Calculated properties

| Formula | Symmetry | Case | Functional | Remark | Computed bandgap energy [eV] | experiment |
|---|---|---|---|---|---|---|
| trigonal Ta2NbCN2 | #156 | - | r2SCAN | - | 0.00 | - |
| hexagonal Zr2AlN | #194 | - | PBE | - | 0.00 | - |
| cubic cesium hexachloropalladate | #225 | - | HSE06 | - | 2.48 | - |
| hexagonal HfMn6Sn6 | #191 | no spin | MS2 | - | 0.00 | - |
| rhombohedral lanthanum(III) fluoride | #167 | - | HSE06 | - | 8.79 | LaF3 (P-3c1): band gap 9.7 eV |
| orthorhombic dibarium silicide | #62 | - | r2SCAN | - | 0.16 | - |
| PbBiO2Cl | Cmcm | - | PBE | - | 2.13 | optical gap 2.45 eV (at an unstated temperature, by diffuse reflectance, on a powder) |
| orthorhombic LiMg2AlO4 | #65 | - | HSE06 | - | 7.32 | - |
| (PF3)(P2O2F4) | P1 | - | HSE06 | - | 6.90 | - |
| cubic ZrRhP | #216 | - | HSE06 | - | 1.88 | - |
| hexagonal cadmium(II) sulfide | #194 | +2% biaxial strain in the (11-20) plane | PBEsol+D3 | - | 0.57 | unstrained CdS (P63mc): band gap 2.58 eV (at 1.3 K) |
| orthorhombic TlFe2F7 | #26 | - | r2SCAN+U | - | 3.08 | - |
| orthorhombic YAg2BiSe4 | #74 | - | r2SCAN+rVV10 | - | 0.68 | - |
| tetragonal Nb2WCrN2(110) surface | #99 | 6.5 Å film | PBE | doubtful | 0.00 | - |
| rock salt calcium monoselenide | #225 | - | PBE0@PBE | - | 3.77 | band gap 3.85 eV (NaCl type, single crystal, 2 K, indirect, X conduction band to Gamma valence band) |
| triclinic Hg2AlBr4 | #2 | - | r2SCAN+D4 | - | 2.17 | - |
| LuIrF6 | R-3 | - | HSE06 | - | 4.57 | - |
| monoclinic rhodium bromide | #12 | - | HSE06 | - | 2.51 | - |
| MoSeTe | R3m | +4.5% shear strain between [1-100] and [0001] | GW (G0W0 from PBEsol) | - | 0.80 | - |
| monoclinic BiSbCl2 | #12 | - | HSE06 | - | 1.03 | - |
| TlAgSe | F-43m | - | HSE06 | - | 0.48 | - |
| rhombohedral Na5LiBi2 | #166 | - | HSE06 | - | 0.26 | - |
| monoclinic Cs2Rb2MoO5 | #5 | - | r2SCAN | - | 3.28 | - |
| orthorhombic NbFeSi | #62 | - | PBEsol | - | 0.00 | - |